Calculations on AgAuSb$_{4}$ (space group P2$_{1}$/c, monoclinic) with r²SCAN+rVV10 yield an energy above hull of 74 meV/atom, a cohesive energy of 2.98 eV/atom, a states at Fermi level of 0.41 per eV per atom, an unenhanced Sommerfeld coefficient of 5.88 mJ/(mol K²), a density of 8.70 g/cm³ and a formation energy with spin-orbit coupling of 0.033 eV/atom. With r2SCAN meta-GGA, we obtain for CdZnF$_{5}$ (space group C2/c, monoclinic) an energy above hull of 60 meV/atom, a cohesive energy of 3.12 eV/atom, a states at Fermi level of 0.28 per eV per atom, an unenhanced Sommerfeld coefficient of 4.55 mJ/(mol K²) and a density of 4.73 g/cm³. Calculations on NiGa$_{2}$TeO$_{6}$ (space group C2/c, monoclinic) with r²SCAN+U yield an isochoric heat capacity (50 K) of 28 J/(mol K), an isochoric heat capacity (100 K) of 80 J/(mol K), an isochoric heat capacity (200 K) of 151 J/(mol K), an isochoric heat capacity (298 K) of 190 J/(mol K), an isochoric heat capacity (600 K) of 231 J/(mol K) and an isochoric heat capacity (1000 K) of 242 J/(mol K). With PBEsol+DMFT, we obtain for La$_{2}$Ir$_{3}$NiAs$_{2}$P$_{2}$ (space group P$\bar{4}$m2, tetragonal) (1 + 1 superlattice) an electronic heat capacity coefficient γ of 19.96 mJ/(mol K²). In the lab, CoSi (B20, P213) shows a density of 6.5 g/cm³. In the lab, CoSi (P213) shows a Sommerfeld coefficient of 1 mJ/(mol K²) (at a low temperature, from the heat capacity, on a single crystal). Calculations on CoSi (space group P2$_{1}$/c, monoclinic) with r2SCAN meta-GGA yield an energy above hull of 29 meV/atom, a cohesive energy of 5.15 eV/atom, a states at Fermi level of 0.10 per eV per atom, an unenhanced Sommerfeld coefficient of 0.46 mJ/(mol K²) and a density of 6.85 g/cm³. Calculations on BaPd$_{5}$P$_{2}$ (space group Immm, orthorhombic) with r2SCAN meta-GGA yield an energy above hull of 21 meV/atom, a cohesive energy of 4.37 eV/atom, a states at Fermi level of 0.63 per eV per atom, an unenhanced Sommerfeld coefficient of 12.00 mJ/(mol K²) and a density of 8.48 g/cm³. Calculations on Y$_{2}$Mg$_{6}$Zr (space group P6/mmm, hexagonal) with r2SCAN meta-GGA yield an energy above hull of 81 meV/atom, a cohesive energy of 2.69 eV/atom, a states at Fermi level of 0.73 per eV per atom, an unenhanced Sommerfeld coefficient of 15.57 mJ/(mol K²) and a density of 3.08 g/cm³. Calculations on Ti5NbC6 (space group C2/m) with r2SCAN meta-GGA yield an energy above hull of 0.0 meV/atom, a cohesive energy of 7.24 eV/atom, a states at Fermi level of 0.19 per eV per atom, an unenhanced Sommerfeld coefficient of 5.4 mJ/(mol K²) and a density of 5.42 g/cm³. With r2SCAN meta-GGA, we obtain for SrNiZn2 (space group R-3m) an energy above hull of 26 meV/atom, a cohesive energy of 2.57 eV/atom, a states at Fermi level of 0.51 per eV per atom, an unenhanced Sommerfeld coefficient of 4.80 mJ/(mol K²) and a density of 5.55 g/cm³. With r2SCAN meta-GGA, we obtain for VAl$_{10}$ (space group Fd$\bar{3}$m, cubic) a vibrational entropy (50 K) of 11 J/(mol K), a vibrational entropy (100 K) of 60 J/(mol K), a vibrational entropy (200 K) of 177 J/(mol K), a vibrational entropy (298 K) of 267 J/(mol K), a vibrational entropy (600 K) of 447 J/(mol K) and a vibrational entropy (1000 K) of 584 J/(mol K). With PBEsol+DMFT, we obtain for HfVSb (space group I4/mmm) an electronic heat capacity coefficient γ of 4.173 mJ/(mol K²). Calculations on Mg$_{8}$Ir$_{2}$Pd (space group Immm, orthorhombic) with r2SCAN meta-GGA yield an energy above hull of 43 meV/atom, a cohesive energy of 3.27 eV/atom, a states at Fermi level of 0.40 per eV per atom, an unenhanced Sommerfeld coefficient of 10.2 mJ/(mol K²), a density of 5.81 g/cm³ and a formation energy with spin-orbit coupling of -0.343 eV/atom.